| Compound | Space group | System | expt. | Theory | Remark | Result |
|---|---|---|---|---|---|---|
| AlSr₃O | Pm3̄m | - | - | r²SCAN+rVV10 | - | modulus of the aluminum nuclear quadrupole coupling e²Qq/h 4.15 MHz; frequency of the uppermost Al NQR line 1.25 MHz; EFG V_zz (O) -0.79 ×10²¹ V/m²; η of the EFG at O 0.00; modulus of the oxygen nuclear quadrupole coupling e²Qq/h 0.488 MHz; frequency of the uppermost O NQR line 0.146 MHz |
| melt-quenched amorphous As₀.₅Te₀.₄₂Se₀.₀₈ | - | - | - | r²SCAN+rVV10 | a learned potential made the glass | density 5.20 g/cm^3 |
| V₆BaO₁₁ | Cmcm | - | - | r²SCAN+U | - | saturation magnetic polarisation J_s 0.59 T |
| CdYCsSe₃ | Cmcm | - | volume 30.91 Å³/atom (153 K, diffraction) | r²SCAN50 | - | V/N 31.7 Å³ per atom |
| K4GeSiSe6 | P1 | - | - | r²SCAN + spin-orbit coupling | - | valence-band spin splitting 18 meV; conduction-band spin splitting Δ_c 0.00 meV |
| VTaTiZrN₂ | Pmm2 | 1 + 1 superlattice | - | r2SCAN | - | density 8.594 g/cm^3; average nearest-neighbor distance 2.068 Å; a 4.535 Å; b 4.536 Å; unit-cell edge length c 7.495 Å; average distance d_avg from Ti to the 5 nearest atoms 2.232 Å |
| Sn₃RhY | I4mm | - | - | r2SCAN | - | ρλ along the worst axis 27.6 ×10⁻¹⁶ Ω m² |
| SnNiNb | F4̄3m | at 3 GPa | - | r2SCAN | - | V/N 17.4 Å³ per atom |